formula  symmetry  case  lab value  functional  result
c-BP  -  -4.5% isotropic strain within the (111) plane  BP (F-43m): smallest direct gap = 4.25 eV (film, photo- and electroreflectance)  PBE+D3(BJ)  calculated E_g^dir 2.610 eV
LuHCl  R3̄m  -  -  r2SCAN+rVV10  magnetization M 0.0 μB/atom
intermetallic MnFeIr₄  P4/mmm  transition: Néel  -  PBE force theorem, Monte Carlo  Néel temperature from the magnetic force theorem 698 K
Nb₂HfCN₂  I4/mmm  -  -  DFT (PBEsol)  K_0 308 GPa